Calculated properties

crystal  space group  system  measured  theory  result
Pd3CuAg  P-1  -  -  r²SCAN  energy above hull 30 meV/atom; cohesive energy 3.86 eV/atom; states at Fermi level 0.87 per eV per atom; unenhanced Sommerfeld coefficient 10.25 mJ/(mol K²); density 11.05 g/cm³
C15 LaRu2  -  -  Sommerfeld coefficient 41.7 mJ/(mol K²) (roughly)  r²SCAN  energy above hull 62 meV/atom; cohesive energy 5.61 eV/atom; states at Fermi level 1.08 per eV per atom; unenhanced Sommerfeld coefficient 7.65 mJ/(mol K²); density 9.96 g/cm³
La3Cu2Sn4  No. 12  -  -  r²SCAN  energy above hull 23 meV/atom; cohesive energy 4.32 eV/atom; states at Fermi level 0.35 per eV per atom; unenhanced Sommerfeld coefficient 7.47 mJ/(mol K²); density 7.23 g/cm³; formation energy with spin-orbit coupling -0.693 eV/atom
CrGe  No. 38  -  -  r²SCAN  energy above hull 57 meV/atom; cohesive energy 3.64 eV/atom; states at Fermi level 0.55 per eV per atom; unenhanced Sommerfeld coefficient 2.60 mJ/(mol K²); density 6.39 g/cm³
Sc2VRu5Si2  No. 127  -  -  r²SCAN  energy above hull 0.0 meV/atom; cohesive energy 6.06 eV/atom; states at Fermi level 0.45 per eV per atom; unenhanced Sommerfeld coefficient 10.6 mJ/(mol K²); density 7.94 g/cm³
Ca2Au3  No. 71  -  -  r²SCAN  energy above hull 12 meV/atom; cohesive energy 3.69 eV/atom; states at Fermi level 0.38 per eV per atom; unenhanced Sommerfeld coefficient 4.45 mJ/(mol K²); density 9.65 g/cm³; formation energy with spin-orbit coupling -0.804 eV/atom
Nb6Co7 mu phase  -  at p = 15 GPa  -  PBEsol+DMFT  electronic heat capacity coefficient γ 58.02 mJ/(mol K²)
Ca3AgIn2  No. 65  -  -  r²SCAN  energy above hull 15 meV/atom; cohesive energy 2.80 eV/atom; states at Fermi level 0.52 per eV per atom; unenhanced Sommerfeld coefficient 7.38 mJ/(mol K²); density 4.66 g/cm³
MgP  No. 136  -  -  r²SCAN  isochoric heat capacity (50 K) 7.0 J/(mol K); isochoric heat capacity (100 K) 21.0 J/(mol K); isochoric heat capacity (200 K) 37.6 J/(mol K); isochoric heat capacity (298 K) 43.6 J/(mol K); isochoric heat capacity (600 K) 48.2 J/(mol K); isochoric heat capacity (1000 K) 49.2 J/(mol K)
MoPdPt6  P4/mmm  -  -  r²SCAN  energy above hull 0.0 meV/atom; cohesive energy 5.68 eV/atom; states at Fermi level 0.87 per eV per atom; unenhanced Sommerfeld coefficient 16.48 mJ/(mol K²); density 18.79 g/cm³; formation energy with spin-orbit coupling -0.193 eV/atom
BaSr2CaPt  No. 123  -  -  r²SCAN  energy above hull 55 meV/atom; cohesive energy 3.12 eV/atom; states at Fermi level 0.67 per eV per atom; unenhanced Sommerfeld coefficient 7.85 mJ/(mol K²); density 4.25 g/cm³; formation energy with spin-orbit coupling -0.413 eV/atom
YHfNi2  No. 123  -  -  r²SCAN  energy above hull 54 meV/atom; cohesive energy 5.33 eV/atom; states at Fermi level 0.85 per eV per atom; unenhanced Sommerfeld coefficient 8.00 mJ/(mol K²); density 9.13 g/cm³; formation energy with spin-orbit coupling -0.389 eV/atom